- rocksalt PbTe in Fm-3m, #225: SCAN sound velocity, longitudinal 3.08 km s⁻¹, transverse acoustic velocity 1.80 km s⁻¹, Debye temperature T_D 176 K; vs experiment: longitudinal speed of sound = 2910 m/s (rock-salt, ultrasonic), transverse speed of sound = 1600 m/s (NaCl type), Debye temperature = 125 K (cubic, single crystal)
- A15 Nb₃Au: rVV10 sound velocity, longitudinal 4.89 km s⁻¹, transverse acoustic velocity 2.34 km s⁻¹, Debye temperature T_D 288 K; vs experiment: Debye temperature = 280 K (A15, calorimetric)
- amorphous Si78B22 oxynitride with 21% N: r2SCAN+rVV10 (remark: a learned potential made the glass; the cells have voids) longitudinal elastic wave speed 6.53 km s⁻¹, S-wave velocity 3.83 km s⁻¹
- Hf₂InC MAX phase: revTPSS sound velocity, longitudinal 4.90 km s⁻¹, transverse acoustic velocity 2.97 km s⁻¹, Debye temperature T_D 377 K; vs experiment: Debye temperature = 330 K (211 MAX phase, calorimetric)
- PdIn in Pm-3m: rVV10 sound velocity, longitudinal 3.70 km s⁻¹, transverse acoustic velocity 1.57 km s⁻¹, Debye temperature T_D 197 K
- amorphous Si56B38Ca6 oxide: r2SCAN+rVV10 (remark: a learned potential made the glass; the cells have voids) longitudinal elastic wave speed 4.99 km s⁻¹, S-wave velocity 2.98 km s⁻¹
- hexagonal WC in P-6m2: revPBE+D3 sound velocity, longitudinal 7.14 km s⁻¹, transverse acoustic velocity 4.36 km s⁻¹, Debye temperature T_D 658 K; vs experiment: longitudinal speed of sound = 7.18 km/s (ceramic, 98.5% dense, sound velocity measurement), transverse speed of sound = 3980 m/s, Debye temperature = 493 K (calorimetric)
- EuIr2Si2 in I4/mmm: GGA-PBE sound velocity, longitudinal 4.86 km s⁻¹, transverse acoustic velocity 2.93 km s⁻¹, Debye temperature T_D 371 K; vs experiment: Debye temperature = 270 K (single crystal, calorimetric, low-temperature specific heat)